DFT results

With HISS, we obtain for Cd4PbS5 [I4/mmm] a volume per atom of 21.4 Å^3/atom.
Calculations on La3Co2NbO9 [P21/c, no. 14] with r2SCAN+U yield a volume per atom of 12.9 Å^3/atom.
Calculations on HfNi4Ir [F-43m, no. 216] with r2SCAN yield a volume per atom of 12.4 Å^3/atom.
With mBEEF, we obtain for B2 LaZn a volume per atom of 26.2 Å^3/atom. In the lab, it shows a volume of 26.37 Å³/atom (diffraction).
With r2SCAN+U, we obtain for MgTi2O4 [P1, no. 1] a volume per atom of 11.2 Å^3/atom.
With PBEsol, we obtain for Co2Pt [P-3m1] (+1% biaxial strain in the (0001) plane) a volume per atom of 12.4 Å^3/atom.
With r2SCAN, we obtain for MnPd2Te2 [Ibam, no. 72] a volume per atom of 20.7 Å^3/atom.
Calculations on Rb2HgAcF8 [P-1, no. 2] with r2SCAN yield a volume per atom of 18.6 Å^3/atom.
Calculations on NbCu2 [I4/mmm, no. 139] with SevenNet-0 (machine-learned potential) yield a volume per atom of 14.1 Å^3/atom.
With r2SCAN+D4, we obtain for AuGeSb [P213, no. 198] a volume per atom of 22.0 Å^3/atom.
With r2SCAN, we obtain for Cs2OsO2F4 [C2/m, no. 12] a volume per atom of 18.8 Å^3/atom.
Calculations on a random solid solution of TaNbC [P-3m1, no. 164] with r2SCAN yield a volume per atom of 14.0 Å^3/atom.
Calculations on L12 Fe3Ni with r2SCAN yield a volume per atom of 11.7 Å^3/atom.
Calculations on cubic Laves phase DyAl2 with r2SCAN yield a volume per atom of 20.0 Å^3/atom.
Calculations on Cs2CaCrI6 [C2/m, no. 12] with r2SCAN+U+rVV10 yield a volume per atom of 42.2 Å^3/atom.
Calculations on BaAgAs [P-6m2, no. 187] with r2SCAN+rVV10 yield a volume per atom of 27.3 Å^3/atom. In the lab, BaAgAs (P63/mmc) shows a volume of 27.32 Å³/atom (diffraction).